[mBEEF] B11 TiAu (space group P4/nmm), Ag substituting for Au, 6.25% Ag: electronic density of states near the Fermi level (within about 0.4 eV) = 0.543 states/eV per atom
[r2SCAN] SrCeZn4 (space group Imm2): worst-axis ρ_0λ = 20.9 ×10⁻¹⁶ Ω m², spin polarization of the current = -17 %
[WC] In₂GaAl₃P₆ (space group Pm), neutral native indium interstitial (Inᵢ), 24-atom supercell, referenced to the pure elements (remark: doubtful: it includes the strain energy of another functional's geometry): E_form = 3.38 eV
[r2SCAN] WTeSe (space group P6₃mc): r2SCAN electronic dielectric constant = 13.26
[r2SCAN] Nb3Co4B7 (space group Cmcm): G = 188 GPa, modulus of elasticity = 467 GPa, Poisson's ratio ν = 0.24, ρ = 7.62 g/cm³, bulk modulus (K) = 297 GPa, elastic anisotropy (universal index) = 0.17
[r2SCAN with HSE06 band edges] Ni₃Ru/SiO₂ stack (remark: a learned potential made the glass; doubtful): p-type Schottky barrier = 4.90 eV
[r2SCAN+rVV10] Cs₅TaO₄Cl₂ (space group Amm2): Ta–O nearest-neighbor distance = 1.86 Å, Cs–O nearest-neighbor distance = 2.93 Å, Cs–Cl nearest-neighbor distance = 3.30 Å
[r2SCAN] CsTi₅Se₈ (space group C2/m): Fermi-level density of states = 0.40 per eV per atom
[r2SCAN] SrMgGe (space group P4/nmm), evaluated at temperature T = 600 K: upper cut-off frequency enclosing 50% of the integrated spectral thermal conductivity κ(ω) = 73 cm-1, upper cut-off frequency enclosing 90% of the integrated spectral thermal conductivity κ(ω) = 133 cm-1
[HSE06] PrCO (space group C2/m): formation energy per atom = -1.89 eV/atom
[HSE06] GdTbO₂S (space group P3m1) (remark: 4f levels left out): theoretical E_gap = 4.08 eV
[PBEsol] Zn₂Hg₂SSe₃ (space group R3m): formation energy per atom = -0.41 eV/atom
[r2SCAN+U] Li5Mn3(PO4)4 (space group Pm): magnetic moment = 0.50 Bohr magnetons per atom
[r2SCAN] Sc₃GaAl (space group Cmcm): Fermi-level density of states = 0.47 per eV per atom
[r2SCAN+rVV10] CsKSiSe2S (space group C2/m): selenium 4p band centre (filled states only, valence band top at zero) = -1.15 eV, S 3p orbital occupancy per atom = 4.7, sulfur 3p band centre (filled states only, valence band top at zero) = -2.88 eV
[HSE06] PdSiS (space group Pca2₁): theoretical E_gap = 0.85 eV
[r2SCAN+rVV10] C₄H₂₀FO₄P (space group I4₁/a): G = 7.2 GPa, modulus of elasticity = 19.2 GPa, Poisson's ratio ν = 0.33, ρ = 1.33 g/cm³, bulk modulus (K) = 18.9 GPa, elastic anisotropy (universal index) = 0.23
[r2SCAN] La₂Ru₂Zn₁₅ (space group R-3m): spectral width of the hyperbolic regime = 0.00 eV, average interband ε₂ between 800 and 2500 nm = 60
[r2SCAN shifted to the HSE06 gap] silver aluminium diselenide (space group R-3m): theoretical energy difference ΔE (absorption onset minus band gap) = 0.42 eV, photon energy at which the direct absorption coefficient reaches 10 μm⁻¹ = 3.30 eV, direct-transition absorption coefficient α(589 nm) = 0.00 per μm, ideal solar cell efficiency η (thickness L = 0.5 μm, direct absorption) = 13.0 %
[r2SCAN with HSE06's shift] a-Sn₀.₅₂Ga₀.₄Zn₀.₀₈O₁.₇₂ (remark: a learned potential made the glass): index of refraction at 633 nm = 2.033
[r2SCAN] BiSb₃Te₃S₃ (space group Pm) (remark: doubtful: it includes the strain energy of another functional's geometry): formation energy per atom = -0.18 eV/atom
[r2SCAN] MgInSn₄ (space group P2₁/c): Bader volume averaged over Mg sites = 8.9 Å3, Bader volume averaged over In sites = 28.2 Å3, Bader volume averaged over Sn sites = 30.5 Å3
[r2SCAN] SrPbLa₂Ni₂Ru₂O₁₂ (space group R3): ρ = 7.43 g/cm³, energy relative to competing phases = 8 meV per atom, cohesive energy of the solid = 5.51 eV/atom
[r2SCAN] LaInSn₂ (space group P4/mmm): Fermi-level density of states = 0.46 per eV per atom
[r2SCAN] SrRuO3 (space group P63mc): average volume per atom = 13.7 Å^3/atom; vs experiment: SrRuO3 (Pnma): volume 12.08 Å³/atom (diffraction)
[r2SCAN+rVV10 shifted to the HSE06 gap] C₁₅H₂₁NO₂ (space group P-1): photon energy at which the direct absorption coefficient reaches 1 μm⁻¹ = 5.62 eV, theoretical energy difference ΔE (absorption onset minus band gap) = 0.01 eV, photon energy at which the direct absorption coefficient reaches 10 μm⁻¹ = 5.76 eV, direct-transition absorption coefficient α(589 nm) = 0.00 per μm, ideal solar cell efficiency η (thickness L = 0.5 μm, direct absorption) = 0.0 %
[r2SCAN+U shifted to the HSE06 gap] CsZnVP₆O₁₈ (space group P1): long-wavelength index of refraction = 1.56, electronic dielectric constant = 2.42, index of refraction at 589 nm = 1.57, double refraction at long wavelengths = 0.032, birefringence value (Δn) at λ = 589 nm = 0.035, Abbe's number = 66
[r2SCAN] YAuSi₂ (space group P2₁/m): Y 4d PDOS at E_F (states/eV/Y atom) = 0.26, Au 5d PDOS at E_F (states/eV/Au atom) = 0.034, Si 3p PDOS at E_F (states/eV/Si atom) = 0.091
[r2SCAN] FrGeF₅ (space group Imma): m_h* along b = 8.6 mₑ, hole effective mass along [001] = 9.0 mₑ
[r2SCANh] La₇InAl₇VO₂₄ (space group P1): ρ = 6.34 g/cm³, energy relative to competing phases = 93 meV per atom
[r2SCAN] Zn₂Ga₇Al₂ (space group C2/m): Fermi-level density of states = 0.32 per eV per atom
[r2SCAN] LaAl₃O₆ (space group C2/c): conduction-band effective mass 7° off the bc-plane normal = 0.48 mₑ, electron effective mass along b = 0.49 mₑ, effective electron mass at 7° to the c direction = 0.51 mₑ